Calculated properties

PBEsol run on antifluorite Li₂O, +4.5% [001] uniaxial strain, lateral dimensions fixed finished: static dielectric constant = 8.2 [lab value: Li2O (Fm-3m): static permittivity 8.06 (by infrared reflectivity, on a single crystal)]
r2SCAN+rVV10 run on BaMg₂Cl₆ in P3̄1m finished: energy above hull = 35 meV/atom, cohesive energy = 3.99 eV/atom, density = 2.74 g/cm³
HSE06 run on Mg in place of Ga at the interface of Pd(001) on GaN(0001), 1.42×10¹⁴ per cm² (remark: the reference site may not be converged; a lone dopant may differ; an idealized interface; the same calculation in r2SCAN failed its lab check on Si and Ge) finished: segregation energy (from the interior of GaN) = -1.12 eV
PET-MAD-S 1.6 (machine-learned potential) run on TaNbN₂ in Pmm2 finished: lowest optical phonon at the zone centre (negative if imaginary) = 114.4 cm⁻¹
r²SCAN run on Be₂Zn₂STe₃ in Pmm2 finished: volume = 23.2 Å³/atom
r²SCAN run on Zn₂Mg₂SeTe₃ in R3m, ε_[112̄0] = +2%, uniaxial finished: energy relative to the unstrained cell = 1.947 meV/atom, uniaxial stress, positive in tension = 1.053 GPa
r²SCAN run on SrCu₁₁ in I4₁/amd finished: interband ε2 (0.5 eV) = 153, interband ε2 (0.75 eV) = 59, interband ε2 (1 eV) = 34, interband ε2 (1.25 eV) = 21, interband ε2 (1.5 eV) = 12, interband ε2 (2 eV) = 9.7
r²SCAN run on Co4NiRh in P-1 finished: states at the Fermi level per eV per atom of its element (Co 3d) = 0.85, states at the Fermi level per eV per atom of its element (Ni 3d) = 0.82, states at the Fermi level per eV per atom of its element (Rh 4d) = 0.65
r2SCAN with spin–orbit coupling run on Tl4SnSe4 in P21/c finished: valence spin splitting = 0.00 meV, valence spin splitting coefficient α = 0.00 eV Å, conduction spin splitting = 0.00 meV, conduction spin splitting coefficient α = 0.00 eV Å
r²SCAN run on Ta₂S₃ in P2₁/m finished: volume = 17.8 Å³/atom
r2SCAN+rVV10 run on C14H17N3O2 in C2 finished: volume = 9.0 Å³/atom
LDA (VWN) run on Pb2CdS3 in I4/mmm, +1.5% biaxial strain in the (110) plane, other dimensions held finished: calculated smallest direct gap = 0.955 eV
r²SCAN run on NdPdAs in P6₃/mmc finished: volume = 21.5 Å³/atom
r²SCAN run on K₂TiTeO₆ in R3 finished: nearest neighbours (Te–O) = 1.92 Å, nearest neighbours (Ti–O) = 1.95 Å, nearest neighbours (K–O) = 2.57 Å
HSE06 with spin–orbit coupling run on Sr₂AuP in P2₁/m, mobile electrons finished: highest power factor over relaxation time (with a coefficient of at least 100 microvolt per K, 600 K) = 21 ×10¹⁰ W/(m K² s)
r2SCAN+U run on TiVO₃ in R3̄ finished: formation energy = -2.90 eV/atom